Simulation summary

We ran GGA-PBEsol on rhombohedral Ba2CuIO2 (R-3m) and found that its volume is 26.8 Å³/atom. In the lab, Ba2CuIO2 (P21/m) shows a volume of 28.10 Å³/atom (diffraction).
When monoclinic Cl2Co2O3Te (P2_1/m) is calculated with r2SCAN+U+rVV10, the spin polarisation of a current along its best direction is 0.0 %, the largest altermagnetic splitting is 0.00 eV, the mean altermagnetic splitting is 0.000 eV and the lead of the best altermagnetic order over the best other is -11.5 meV per magnetic atom.